We ran r²SCAN, at 300 K with vibrations on Al2Ge2O7 in P-1 and found that its volume at 300 K with vibrations by r2SCAN is 9.16 Å³ per atom. When Al2Ge2O7 (C2/c) is measured, the volume is 11.39 Å³/atom (diffraction).
We ran r²SCAN, at 300 K with vibrations on RbNa3Li12Si4O16 in I4/m and found that its volume at 300 K with vibrations by r2SCAN is 10.53 Å³ per atom.